crystal & space group & system & theory & remark & result & experimental value \\
\hline
nickel ruthenium silicide (NiRuSi) & Pnma & - & r2SCAN & - & volume 11.9 Å³/atom & - \\
platinum nickel silicide (PtNi$_{2}$Si$_{4}$) & R$\bar{3}$m & - & GFN1-xTB (tight binding) & - & bulk modulus 86 GPa & - \\
Cu$_{2}$SiSe$_{3}$ & Cc & -2.4% equibiaxial strain in (010) & LDA+U & - & hole mass (harmonic mean over directions) 0.243 m_e & - \\
a-Al$_{0.61}$Mg$_{0.17}$Ge$_{0.14}$Si$_{0.08}$O$_{1.525}$ & - & - & r2SCAN+rVV10 & a learned potential made the glass & density 3.33 g/cm³ & - \\
yttrium rhodium oxide (Y$_{6}$RhO$_{12}$) & R$\bar{3}$ & T = 600 K & r2SCAN & - & lattice thermal conductivity within one 100 nm grain (a) 1.9 W/(m K); lattice thermal conductivity within one 100 nm grain (b) 1.9 W/(m K); lattice thermal conductivity within one 100 nm grain (c) 2.2 W/(m K) & - \\
calcium tin sulfide (CaSnS$_{2}$) & P4/mmm & - & PET-MAD-S 1.6 (machine-learned potential) & without LO-TO splitting & highest zone-center phonon frequency 207 cm-1 & - \\
La$_{3}$BiO$_{4}$Cl$_{4}$ & Amm2 & - & r2SCAN shifted to the HSE06 gap & - & refractive index at 589 nm (along a) 2.12; refractive index at 589 nm (along b) 2.12; refractive index at 589 nm (along c) 2.06 & - \\
RbKSiTeS2 & C2/m & - & r2SCAN+rVV10 & - & energy above hull 27 meV/atom; cohesive energy 3.66 eV/atom; density 2.95 g/cm³; formation energy with spin-orbit coupling -1.117 eV/atom & - \\
In$_{3}$Ga$_{4}$Sb$_{3}$As$_{4}$ & R3m & - & PET-OMat-S (machine-learned potential) & - & formation energy -0.18 eV/atom & - \\
monoclinic gallium oxide & - & carbon–carbon defect pair ($\mathrm{C_{O}}$–$\mathrm{C_{O}}$) & HSE06 & C_O–C_O(+6) may not be converged; the host may rearrange around C_O–C_O(+6) & net spin moment (charge +6) 0 μB & - \\
C$_{3}$H$_{3}$O$_{3}$N$_{2}$Br & P2$_{1}$/m & - & r2SCAN+rVV10 & - & elastic constant (C44) 3.4 GPa; elastic constant (C55) 18.2 GPa; elastic constant (C66) 2.9 GPa; elastic constant (C15) -1.6 GPa; elastic constant (C25) 2.3 GPa; elastic constant (C35) -3.6 GPa & - \\
Ba5Te4Se & Immm & - & HSE06 & - & theoretical band gap 2.33 eV & - \\
Fe5As & Cmmm & (010) surface, 11.8 Å film & r2SCAN & - & density of states within about 0.2 eV of the Fermi level 0.712 states/eV per atom; spin polarisation near the Fermi level -44.28 %; largest spin moment on one atom 3.091 μB & - \\
YAg2Ga2 & I4/mmm & on the lattice of YAg2Si2 & PET-OMAD-S (machine-learned potential) & - & elastic constant C44 48.76 GPa; Poisson's ratio (Hill average) 0.368 & - \\
Cs$_{2}$CaCl$_{2}$I$_{2}$ & I4/mmm & ε_[100] = -1.5%, uniaxial & r2SCAN & - & energy relative to the unstrained cell 1.005 meV/atom; uniaxial stress, positive in tension -0.528 GPa & - \\
sodium lead osmium oxide (NaPb$_{2}$OsO$_{6}$) & P2$_{1}$/c & - & r2SCAN & - & net magnetic moment 0.10 μB/atom & - \\
Cd$_{4}$Hg$_{2}$SSe$_{5}$ & P3m1 & - & PET-OMat-S (machine-learned potential) & - & elastic constant C44 13.55 GPa; Poisson's ratio (Hill average) 0.348; longitudinal speed of sound in a polycrystal 3.301 km/s; transverse speed of sound in a polycrystal 1.593 km/s; elastic Debye temperature 172.4 K & - \\
wurtzite-derived Zn$_{2}$PN$_{3}$ & - & - & HSEsol & - & lattice constant a 9.277 Å; lattice constant b 5.412 Å; lattice constant c 4.894 Å & a = 9.418, b = 5.44, c = 4.948 Å (powder X-ray diffraction, on the paper's own axes) \\
V$_{7}$SiO$_{20}$ & P$\bar{1}$ & - & r2SCAN+U & - & energy above competing phases 79 meV/atom & - \\
magnesium iridium silicide (Mg$_{3}$Ir$_{5}$Si$_{2}$) & P4/mbm & - & r2SCAN & - & mean Bader basin volume (Mg) 5.3 Å³; mean Bader basin volume (Ir) 23.9 Å³; mean Bader basin volume (Si) 7.3 Å³ & - \\
Ti5AuIn2 & I4/mmm & - & r2SCAN & - & nearest neighbours (Ti–Au) 2.90 Å; nearest neighbours (Ti–Ti) 2.90 Å; nearest neighbours (In–In) 2.91 Å & - \\
palladium(111) in contact with zinc blende-type boron nitride (110) & - & - & r2SCAN+rVV10 & - & spacing 1.95 Å & - \\
FeAsSe & P2$_{1}$/c & T = 600 K & r2SCAN & - & lattice thermal conductivity (a) 12 W/(m K); lattice thermal conductivity (b) 12 W/(m K); lattice thermal conductivity (c) 12 W/(m K) & - \\
Rb3VO2S2 & Fmm2 & - & r2SCAN+rVV10 & - & electrons per atom (filled shells, S 3p) 5.0; band centre from the valence band top (filled shells, S 3p) -1.10 eV & - \\
calcium copper rhodium oxide (Ca$_{2}$CuRh$_{3}$O$_{8}$) & Cm & - & r2SCAN+U & - & energy above hull 69 meV/atom; density 5.44 g/cm³ & - \\
SrZrO3 & C2/c & (001) surface, 11.1 Å film & r2SCAN & - & surface ionization energy 5.40 eV & - \\
bismuth(0001) deposited on cubic carbon(111) & - & - & r2SCAN+rVV10 & this method failed a lab check: work of separation & work of separation 0.837 J/m² & - \\
F-43m InSb(111)A on R-3 ZnTiO3(0001) & - & - & r2SCAN+rVV10 with HSE06 band edges & - & valence offset (film less substrate) 3.62 eV; conduction offset (film less substrate) -1.05 eV & - \\
barium strontium bismuth oxide (BaSr$_{2}$Bi$_{2}$O$_{6}$) & I4/mmm & - & SCAN+rVV10 & - & theoretical band gap 0.73 eV & - \\
Ti$_{2}$Cu intermetallic & I4/mmm & - & r2SCAN & - & states at the Fermi level per eV per atom of its element (Ti 3d) 0.38; states at the Fermi level per eV per atom of its element (Cu 3d) 0.059 & - \\
PdGeO$_{4}$ & Cmmm & - & r2SCAN & - & density 6.75 g/cm³; energy above competing phases 41 meV/atom; cohesive energy 4.32 eV/atom & - \\
ScPdPtGa intermetallic & F$\bar{4}$3m & - & r2SCAN & - & unscreened plasma energy of free electrons 5.95 eV; lowest plasmon 13.14 eV; plasmonic quality −ε1/ε2 at 633 nm 0.76; sunlight absorbed by an opaque piece 38 %; daylight through a 10 nm film 50 %; mean interband ε2 from 800 to 2500 nm 32 & - \\